DFT results

With HSE06 hybrid DFT, we obtain for C24H16O4 (C2, No. 5) a computed direct band gap of 3.72 eV and a computed band gap in the presence of spin-orbit coupling of 3.70 eV. With HSE06 hybrid DFT, we obtain for RuFeNb2Sb2 (Pm, No. 6) a computed direct band gap of 1.02 eV, a computed band gap in the presence of spin-orbit coupling of 1.02 eV and a computed minimum direct band gap with spin-orbit coupling of 1.02 eV. With HSE06 hybrid DFT, we obtain for CsKGeSe2S (C2/m) a computed direct band gap of 2.57 eV and a computed band gap in the presence of spin-orbit coupling of 2.47 eV. Calculations on Ru2Si3 (Pbcn) with HSE06 hybrid DFT yield a computed direct band gap of 1.09 eV and a computed band gap in the presence of spin-orbit coupling of 1.08 eV. As measured, it has a band gap of 0.7 eV (orthorhombic, resistivity vs temperature) and a band gap of 1.08 eV (orthorhombic, single crystal, from intrinsic-region resistivity, electrical resistivity). With r²SCAN+rVV10, we obtain for AuYTe2 (Ima2, No. 46) a computed direct band gap of 0.59 eV and a computed band gap in the presence of spin-orbit coupling of 0.08 eV. With r²SCAN+rVV10, we obtain for ThTl2Cl6 (P2_1/c, No. 14) a computed direct band gap of 4.49 eV and a computed band gap in the presence of spin-orbit coupling of 4.25 eV. Calculations on Ca2TaVO6 (P-1) with HSE06 hybrid DFT yield a computed direct band gap of 2.88 eV and a computed band gap in the presence of spin-orbit coupling of 2.72 eV. With HSE06 hybrid DFT, we obtain for PuCu2Rb2S4 (C2/m, No. 12) a computed direct band gap of 1.01 eV. With HSE06 hybrid DFT, we obtain for BaCdO2 (Pnma) a computed direct band gap of 2.37 eV and a computed band gap in the presence of spin-orbit coupling of 2.26 eV. Calculations on α-MnS (Fm-3m) with DFT (PBE) yield a computed direct band gap of 1.11 eV. Calculations on C26H28O4 (P-1, No. 2) with HSE06 hybrid DFT yield a computed direct band gap of 3.41 eV and a computed band gap in the presence of spin-orbit coupling of 3.39 eV. Calculations on MoP2O6 (P21/m) with HSE06 hybrid DFT yield a computed direct band gap of 3.88 eV. Calculations on WMg2CaN4 (Pmn2_1, No. 31) with HSE06 hybrid DFT yield a computed direct band gap of 4.61 eV, a computed band gap in the presence of spin-orbit coupling of 4.39 eV and a computed minimum direct band gap with spin-orbit coupling of 4.60 eV. With r²SCAN+U, we obtain for RaNiCm2O5 (Immm, No. 71) a computed direct band gap of 2.63 eV and a computed band gap in the presence of spin-orbit coupling of 2.39 eV. Calculations on As4S4 (C2/c, No. 15) with HSE06 hybrid DFT yield a computed direct band gap of 2.52 eV. With HSE06 with spin-orbit coupling, we obtain for Rb2Zn3(SeO3)4 (P21/c) (on the r2SCAN structure) a computed direct band gap of 5.66 eV. Calculations on Al5LiS8 (F-43m, No. 216) with HSE06 hybrid DFT yield a computed direct band gap of 3.15 eV and a computed band gap in the presence of spin-orbit coupling of 3.11 eV. With r²SCANh, we obtain for CuHg2BS4 (I-42m) a computed direct band gap of 1.42 eV, a computed band gap in the presence of spin-orbit coupling of 1.15 eV, a D_calc of 6.45 g cm⁻³ and a ΔE vs. competing phases of 75 meV atom⁻¹. Calculations on TiAlLa3S7 (P6_3, No. 173) with HSE06 hybrid DFT yield a computed direct band gap of 1.30 eV. Calculations on Al2SiTe (I-42d, No. 122) with HSE06 hybrid DFT yield a computed direct band gap of 1.59 eV, a D_calc of 3.30 g cm⁻³ and a ΔE vs. competing phases of 36 meV atom⁻¹. Calculations on Na19Sm13Bi8O40 (P1) with HSE06 hybrid DFT (remark: 4f levels left out) yield a computed direct band gap of 1.51 eV and a computed band gap in the presence of spin-orbit coupling of 1.33 eV. With HSEsol, we obtain for Cs5Te3 (I4/m, No. 87) a computed direct band gap of 1.23 eV, a computed band gap in the presence of spin-orbit coupling of 1.06 eV, a D_calc of 4.63 g cm⁻³ and a ΔE vs. competing phases of 0 meV atom⁻¹. Calculations on C4H14CdCl2N2O5S (P2_1, No. 4) with HSE06 hybrid DFT yield a computed direct band gap of 5.93 eV and a computed band gap in the presence of spin-orbit coupling of 5.93 eV. With HSE06 hybrid DFT, we obtain for ordered Ag2Te0.75Se0.25 (P1, No. 1) a computed direct band gap of 0.72 eV, a computed band gap in the presence of spin-orbit coupling of 0.54 eV and a computed minimum direct band gap with spin-orbit coupling of 0.66 eV. Calculations on (OF2)(SF6) (P21) with HSE06 hybrid DFT yield a computed direct band gap of 6.31 eV. With HSE06 hybrid DFT, we obtain for Np2YRb3Te6 (C2/m, No. 12) a computed direct band gap of 1.90 eV. With r2SCAN meta-GGA, we obtain for Ca6PuO8 (Fm-3m) a computed direct band gap of 1.17 eV and a computed band gap in the presence of spin-orbit coupling of 0.89 eV. With r2SCAN meta-GGA, we obtain for CsPuMo2O8 (P-3m1) a computed direct band gap of 0.77 eV. With HSE06 hybrid DFT, we obtain for Zn2BaK2O4 (C2/m, No. 12) a computed direct band gap of 3.50 eV and a computed band gap in the presence of spin-orbit coupling of 3.35 eV. With HSE06 hybrid DFT, we obtain for ZrBe4SrO7 (P6_3mc, No. 186) a computed direct band gap of 6.54 eV. Calculations on NbMnF6 (P-1, No. 2) with HSE06 hybrid DFT yield a computed direct band gap of 2.42 eV. Calculations on CuYTe2 (P2/m, No. 10) with HSE06 hybrid DFT yield a computed direct band gap of 1.21 eV and a computed band gap in the presence of spin-orbit coupling of 0.52 eV. Experiment gives CuYTe2 (low-temperature trigonal, P-3m1) a band gap of 0.6 eV (ceramic).